First-principles data

r2SCAN+rVV10 gives Ba<sub>4</sub>P [Cm] a volume of 48.8 Å³/atom. HSE06 gives Ca<sub>4</sub>MnFeN<sub>4</sub> [Cm] (remark: not the ground state; doubtful) a volume of 15.7 Å³/atom. SOGGA gives Fe2PtAl3 [P4/mmm] (+2% uniaxial strain along [100]) a volume of 12.3 Å³/atom. r2SCAN predicts that Ba<sub>2</sub>TaO<sub>5</sub> [Pnma] has a volume of 16.0 Å³/atom. r2SCAN gives MnN [I4/mmm] a volume of 9.2 Å³/atom. HSE06+D3 gives Sr<sub>4</sub>SeSBr<sub>4</sub> [C2/m] a volume of 33.9 Å³/atom. CHGNet 0.3.0 (machine-learned potential) gives Zn<sub>2</sub>Cd<sub>4</sub>SeTe<sub>5</sub> [P3m1] (biaxially strained by +3% in the (0001) plane) a volume of 33.3 Å³/atom. r2SCAN predicts that ScNiZn [Cmcm] has a volume of 15.2 Å³/atom. SevenNet-0 (machine-learned potential) predicts that Bi<sub>2</sub>LaAlO<sub>6</sub> [P4/mmm] has a volume of 14.5 Å³/atom. r2SCAN gives MnAu<sub>8</sub>In<sub>2</sub> [C2/m] a volume of 18.1 Å³/atom. r2SCAN gives Sc4SnGeC2 [P-6m2] a volume of 17.4 Å³/atom. r2SCAN predicts that La<sub>6</sub>ZnAl<sub>3</sub> [P2<sub>1</sub>/m] has a volume of 28.8 Å³/atom. PBEsol predicts that Nb<sub>2</sub>AsP [R3m] has a volume of 16.6 Å³/atom. PBEsol predicts that CaAu<sub>2</sub>Sn<sub>7</sub> [I4/mmm] has a volume of 25.6 Å³/atom. r2SCAN gives SrCaLaSbO<sub>6</sub> [Pc] a volume of 14.1 Å³/atom. r2SCAN gives Ti3Ni4P4 [Pm] a volume of 13.1 Å³/atom. vdW-DF-cx predicts that ZB GaAs has a volume of 22.8 Å³/atom. In the lab, GaAs (F-43m) shows a volume of 22.59 Å³/atom (diffraction). LC-ωPBE predicts that LiBa2AgP2 [P-6m2] has a volume of 25.2 Å³/atom. r2SCAN gives In<sub>3</sub>Se<sub>2</sub> [R-3m] a volume of 27.0 Å³/atom. r2SCAN+rVV10 predicts that Rb<sub>2</sub>AuHCl<sub>6</sub> [I4/mmm] has a volume of 25.8 Å³/atom. r2SCAN+rVV10 gives SrBi2 [P21/m] a volume of 33.8 Å³/atom. r2SCAN+D3(BJ) gives NbMo<sub>3</sub>S<sub>2</sub>Se<sub>6</sub> [P3m1] a volume of 20.1 Å³/atom. r2SCAN+rVV10 predicts that AgCuZnPbTe<sub>4</sub> [I-4] has a volume of 30.6 Å³/atom. r2SCAN gives HfPd6Cu2 [C2/m] a volume of 14.7 Å³/atom. PBEsol predicts that LiPbBr<sub>3</sub> [P2<sub>1</sub>/m] has a volume of 31.7 Å³/atom. r2SCAN+rVV10 gives Cs<sub>3</sub>Na<sub>2</sub>CeBr<sub>9</sub> [P-3m1] a volume of 36.1 Å³/atom. PET-OMat-S+D3(BJ) (machine-learned potential) predicts that ZnAg<sub>2</sub>SiTe<sub>4</sub> [I-42m] has a volume of 29.4 Å³/atom. r2SCAN gives ZrCuGaGe [P4/nmm] a volume of 16.5 Å³/atom. r2SCAN gives SrMgF<sub>4</sub> [C2/c] a volume of 13.7 Å³/atom. When SrMgF4 (P21) is measured, the volume is 13.31 Å³/atom (298 K, diffraction). r2SCAN gives CaPdO<sub>3</sub> [R-3] a volume of 12.6 Å³/atom. PBEsol gives Sr<sub>2</sub>Bi<sub>2</sub>O<sub>2</sub>Se<sub>3</sub> [C2/m] a volume of 24.0 Å³/atom. Experimentally, Sr2Bi2O2Se3 (P21/c) has a volume of 24.33 Å³/atom (295 K, diffraction). r2SCAN+U predicts that BaZnCo<sub>2</sub>F<sub>8</sub> [P-1] has a volume of 14.3 Å³/atom.